Reported measurements

formula & method & unit cell volume \\
\hline
UMnO4 (Imma, 24 atoms per cell) & experiment & 313.2 Å³, or 13.05 Å³ per atom \\
Al8Mn4U (Mn12Th type, I4/mmm, 26 atoms per cell, 300 K, neutron powder diffraction) & experiment & 398.7 Å³, or 15.33 Å³ per atom \\
Rb2SbCl6 (K2PtCl6 type, Fm-3m, Z = 4) & experiment & 1055 Å³, or 29.30 Å³ per atom \\
W2Ga5 (tetragonal Hg5Mn2-type, P4/mbm, 14 atoms per cell, high-pressure synthesised phase) & experiment & 214.1 Å³, or 15.29 Å³ per atom \\
Ba2CaPd3O6 (Fmmm, Z = 8, diffraction) & experiment & 1493 Å³, or 15.55 Å³ per atom \\
Ba2PdO3 (Immm, 12 atoms per cell, diffraction) & experiment & 208.7 Å³, or 17.39 Å³ per atom \\
RbSr2Nb3O10 (P4/mmm, 16 atoms per cell) & experiment & 232.3 Å³, or 14.52 Å³ per atom \\
CuGaO2 (delafossite, R-3m, hexagonal axes, Z = 3) & experiment & 131.8 Å³, or 10.98 Å³ per atom \\
U(Al2Fe)4 (I4/mmm, 26 atoms per cell, 295 K) & experiment & 383.9 Å³, or 14.77 Å³ per atom \\
BN (hexagonal, P63/mmc, 4 atoms per cell) & experiment & 35.87 Å³, or 8.97 Å³ per atom \\
Be (hcp, P63/mmc, 2 atoms per cell, 291 K) & experiment & 16.21 Å³, or 8.11 Å³ per atom \\
Ni21In2P6 (C6Cr23 type, Fm-3m, Z = 4) & experiment & 1372 Å³, or 11.83 Å³ per atom \\
Rb2PdCl4 (P4/mmm, Z = 1, single crystal, single-crystal X-ray diffraction) & experiment & 228.5 Å³, or 32.64 Å³ per atom \\
Pt3Sn (L1_2, Pm-3m, 4 atoms per cell, 298 K) & experiment & 64.48 Å³, or 16.12 Å³ per atom \\
Rb3H5Pd (P4/mbm, 18 atoms per cell, diffraction) & experiment & 364.2 Å³, or 20.24 Å³ per atom \\
Ba2Hg (Ba2Cd type, I4/mmm, Z = 2) & experiment & 268 Å³, or 44.66 Å³ per atom \\